{"formula": "TbCoH4", "sg": "Cmcm", "xc": "DFT (r2SCAN)", "V/N [Å³ per atom]": 8.2}
{"formula": "anti-ReO3 Cu3N", "xc": "revPBE", "V/N [Å³ per atom]": 14.4, "experimental value": "volume 13.87 Å³/atom (diffraction)"}
{"formula": "Al3B3As4Sb2", "sg": "P3m1, no. 156", "xc": "AM05", "V/N [Å³ per atom]": 19.8}
{"formula": "C5N4", "sg": "R3c", "case": "at 0.5 GPa", "xc": "MACE-MPA-0+D3(BJ) (machine-learned potential)", "V/N [Å³ per atom]": 17.8}
{"formula": "Tl3ThCl7", "sg": "Cm, no. 8", "xc": "r²SCAN+rVV10", "V/N [Å³ per atom]": 30.3}
{"formula": "Ga5AlN6", "sg": "Cmmm, no. 65", "xc": "DFT (PBEsol)", "V/N [Å³ per atom]": 9.2}
{"formula": "Ni6ZnGe", "sg": "P-6m2, no. 187", "xc": "MACE-MPA-0 (machine-learned potential)", "V/N [Å³ per atom]": 11.4}
{"formula": "FeUBr6", "sg": "C2/m, no. 12", "xc": "r²SCAN+U+rVV10", "V/N [Å³ per atom]": 30.7}
{"formula": "anti-ThCr2Si2-type Gd2BiO2", "case": "(001) in-plane biaxial strain of -2%", "xc": "DFT (r2SCAN)", "V/N [Å³ per atom]": 20.3}
{"formula": "Ni5Rh2Pd2", "sg": "P-1, no. 2", "xc": "DFT (r2SCAN)", "V/N [Å³ per atom]": 12.4}
{"formula": "In2Te3", "sg": "F-43m", "xc": "r²SCAN+rVV10", "V/N [Å³ per atom]": 35.8, "experimental value": "volume 35.18 Å³/atom (diffraction)"}
{"formula": "ThPbI2Br4", "sg": "Cc, no. 9", "xc": "DFT (PBEsol)", "V/N [Å³ per atom]": 38.8}